DFT results

IrBaO₅ (P-1, triclinic) by DFT (r2SCAN) => calculated band gap 0.15 eV
Rb2Pm2NpS6 (C2/m) by r2SCAN+rVV10 (remark: 4f levels left out) => energy above the convex hull 15 meV atom⁻¹, mass per unit volume 4.40 g/cm3, net non-4f magnetic moment 0.00 μB per formula unit
L21 FeCo₂Si, Ru_{Co} defect, 1 in 16 by hybrid DFT (HSE06) => mean density of states in a window of roughly ±0.4 eV centred on E_F 0.104 states/eV per atom, spin polarisation near the Fermi level 99.85 %, largest atomic spin magnetic moment 3.316 μ_B
Mg₂Na₁₄Te₉ (P-3, trigonal), Na_{Mg} defect by r2SCAN+rVV10 with HSE06 band edges (remark: further charges may be stable) => ZPL (e⁻ capture at q = 0) 2.04 eV, reorganization energy for electron capture by the q = 0 defect 0.48 eV, mean phonon energy ħω for electron capture at q = 0 20 meV, lower bound to the Huang-Rhys S factor for electron capture at a centre in charge state 0 23.8, classical ΔE_b for nonradiative electron capture at charge 0 1.25 eV, emission maximum assuming radiative electron capture by a center of charge 0 1.56 eV
ZnMg₂Se₂S (Cmc2₁, orthorhombic), N_{S} defect, in the growth that favours it most by r2SCAN with HSE06 band edges (remark: further charges may be stable) => formation energy (E_F = E_g/2) 1.54 eV
CrAlBeO₄ (Pnma, orthorhombic), temperature: 600 by r2SCAN+U => 4-phonon to total scattering rate ratio τ_4ph⁻¹/τ_tot⁻¹ for heat-carrying modes (phonon BTE, r2SCAN+U, 600 K) 3.7 %, mean free path at which the normalized cumulative κ_ph reaches 0.5 at 600 K in r²SCAN+U BTE calculations 33.3 nm
Pt₃NbTa (Cmcm, orthorhombic) by DFT (r2SCAN) => mass per unit volume 17.82 g/cm3, average nearest-neighbor distance 2.780 angstrom, lattice constant a 3.980 angstrom, b-axis lattice constant 20.21 angstrom, c-axis length 3.981 angstrom, Pt-site bond length averaged over the 12 nearest neighbours 2.839 angstrom
C18H10Br2N2O4 (P21/c) by r2SCAN + spin-orbit coupling => SOC-induced valence-band spin splitting 0.00 meV, VB spin-splitting coefficient α 0.00 eV Å, spin splitting Δ_CB 0.00 meV, spin-splitting parameter α of the conduction band 0.00 eV Å
YCuS2 (P-421m) by hybrid DFT (HSE06) => calculated E_g (direct) 2.31 eV, calculated electronic band gap E_g with SOC included 2.30 eV
Sr2RhPdIn4 (Amm2) by DFT (r2SCAN) => density of electronic states at ε_F 0.43 per eV per atom
K₃Br₂F (Pnma, orthorhombic) by r2SCAN+rVV10 => occupation n_3p per K atom 6.0, barycentre of the filled part of the K 3p band referenced to the valence band edge E_v -11.19 eV, occupation n_4p per Br atom 5.8, barycentre of the filled part of the Br 4p band referenced to the valence band edge E_v -0.52 eV, occupation n_2p per F atom 5.9, barycentre of the filled part of the F 2p band referenced to the valence band edge E_v -1.02 eV
Rh₃SrGe₂ (P6/mmm, hexagonal) by DFT (r2SCAN) => occupation n_4d per Rh atom 8.5, band center ε_4d − E_F of occupied Rh states -2.49 eV, occupation n_4s per Ge atom 1.4, band center ε_4s − E_F of occupied Ge states -9.47 eV, occupation n_4p per Ge atom 2.8, band center ε_4p − E_F of occupied Ge states -3.82 eV
Mo₂C (P-3m1, trigonal) by DFT (PBEsol) => ΔE_f -0.14 eV atom⁻¹; vs measured: Mo2C (phase not stated): formation enthalpy = -10.9 kcal/mol, or -0.158 eV/atom (298 K)
rhombohedral perovskite AlLaO₃, (Mg_{Al}–V_{La}) defect complex by hybrid DFT (HSE06) => E_b (Mg_{Al}⁻ + V_{La}²⁻ → (Mg_{Al}–V_{La})³⁻, positive if bound) -0.05 eV, E_b (Mg_{Al}⁻ + V_{La}³⁻ → (Mg_{Al}–V_{La})⁴⁻, positive if bound) -0.36 eV
In₂CuGeO₆ (P1, triclinic) by r2SCAN+U => average Bader charge of Cu 1.24 e, average Bader charge of In 1.98 e, average Bader charge of Ge 2.50 e, average Bader charge of O -1.28 e
HfS2 (R-3m), sheet, 4 layers by rVV10 => cleaving energy 0.39 J/m²
thortveitite-type Sc₂Ge₂O₇, Pb_{Sc} defect, 25% Pb by DFT (LDA) => calculated widest DOS gap near the Fermi level E_F 2.765 eV, calculated electronic gap between occupied and empty levels 0.000 eV
Rh₅NiTa₆ (Immm, orthorhombic) by DFT (r2SCAN) => unscreened intraband plasma energy 6.18 eV, minimum Drude plasma frequency over polarization directions 5.92 eV, lowest plasmon energy ħω_pl 14.57 eV, solar absorptance of an opaque sample 35 %, visible light transmittance of a 10 nm film 15 %, hyperbolic bandwidth 0.00 eV
IrGeAs (P21/c) by DFT (r2SCAN) => intraband plasma frequency 0.41 eV, rms band velocity at the Fermi level 2.12 ×10⁵ m/s, ρ_0 × λ 683 ×10⁻¹⁶ Ω m², lowest Drude plasma frequency 0.35 eV, ω_p,max 0.45 eV, product of resistivity and electron mean free path along the most favourable axis 613 ×10⁻¹⁶ Ω m²
Sn₂Ga₄PtPdCa₂ (Amm2, orthorhombic) by PET-OMat-S (machine-learned potential) => ΔE_f -0.58 eV atom⁻¹
Ga₆Pt₃La₂ (P-62m, hexagonal) by DFT (r2SCAN) => mean Bader atomic volume of lanthanum 21.5 Å³, mean Bader atomic volume of platinum 25.7 Å³, mean Bader atomic volume of gallium 16.8 Å³
La₃BC₂Br₂ (Pnma, orthorhombic) by DFT (r2SCAN) => atomic volume 22.3 A^3/atom; vs measured: volume = 22.01 Å³/atom (diffraction)
C₁₇H₁₄S (P-1, triclinic) by r2SCAN+rVV10 => average Bader charge of C -0.05 e, average Bader charge of H 0.04 e, average Bader charge of S 0.20 e
Ga₂Cu₂Te₃Se (C2, monoclinic) by r2SCAN+rVV10 => averaged Cu self-IFC 71 N/m, averaged Ga self-IFC 131 N/m, averaged Te self-IFC 139 N/m, averaged Se self-IFC 136 N/m